trigonal Sr2CN2F2 in P-3m1, no. 164 / HISS / mean atomic volume: 17 Å3/atom
ZnMnGa4Se8 in C2 / r2SCAN+rVV10 shifted to the HSE06 gap / static index of refraction (electronic only): 2.57 / optical dielectric constant: 6.59 / refractive index at 589 nm: 2.76 / long-wavelength birefringence: 0.003 / Δn at 589 nm: 0.002 / direct-transition absorption onset at α = 1 × 10⁴ cm⁻¹: 2.66 eV
hexagonal Ba2Sr3InAl5 in P-6m2, no. 187 / r²SCAN (remark: metallic, and in good metals electrons carry most of the heat) / B/G: 1.84 / longitudinal speed of sound: 3.75 km s⁻¹ / transverse acoustic velocity: 2.10 km s⁻¹ / mean acoustic wave velocity: 2.34 km s⁻¹ / θ_Debye: 222 K / lower limit of lattice thermal conductivity: 0.45 W/m-K
monoclinic Sr3Si2As4(010) surface in C2/c, no. 15, terminated by Sr over SrAs2, from the bulk band edges / HSE / E_vac − E_VBM: 4.0 eV
orthorhombic Y2Ga3Sn in Pmm2, no. 25 / r²SCAN / unscreened free-electron (Drude) plasma energy: 4.29 eV / minimum principal-axis bare plasma energy ħω_p,min: 3.76 eV / position of the lowest plasmon resonance: 14.02 eV / localised surface plasmon Q factor (−ε1/ε2) for 633 nm light: 0.02 / percentage of solar radiation absorbed by an opaque slab: 46 % / light transmittance τv of a 10 nm layer: 19 %
orthorhombic ZrNiSi(201) surface in Pnma, no. 62, NM calculation / r²SCAN / work function: 3.8 eV
C2/m Gd3BiO3 (20-1) on top of Fd-3m Ge (111), coincidence cell 2 / r2SCAN+rVV10 / work of interfacial separation: 2.10 J m-2 / shortest interatomic distance across the interface: 2.63 Å / interface dipole potential: -0.674 eV
tetragonal Mn4FePtNi4 in P4mm, no. 99, +0.8% (001) biaxial strain / GGA-PBEsol / average DOS within approximately ±0.2 eV of the Fermi level: 0.856 states/eV per atom / spin polarization around the Fermi energy: -14.78 % / largest local magnetic moment (spin contribution): 3.445 μ_B / strain energy: 0.264 meV/atom / half-trace of the in-plane stress tensor (compression negative): 0.929 GPa
monoclinic Sn2O(C4O4)·H2O in C2/m, no. 12 / r2SCAN+rVV10 / mean atomic volume: 12 Å3/atom [observed: volume = 12.73 Å³/atom (diffraction)]
Ti4MoCo in Cmmm / r²SCAN / elastic modulus c11: 223 GPa / elastic modulus c12: 94.1 GPa / elastic modulus c13: 112 GPa / elastic modulus c22: 185 GPa / elastic modulus c23: 91.4 GPa / elastic modulus c33: 225 GPa
Sr3MgSb2O9 in P-3m1 / r²SCAN / Sb quadrupolar coupling constant CQ (absolute value): 68.0 MHz / Sb NQR frequency ν_NQR (highest line): 20.4 MHz
6H-ZnS in P6_3mc, no. 186, substitutional Fe impurity at the Zn site, Wyckoff position 2b at (1/3, 2/3, 0.83), growth conditions that minimize the defect formation energy / r2SCAN with HSE06 band edges (remark: further charges may be stable) / formation energy ΔEf with the Fermi level at the center of the bandgap: 0.26 eV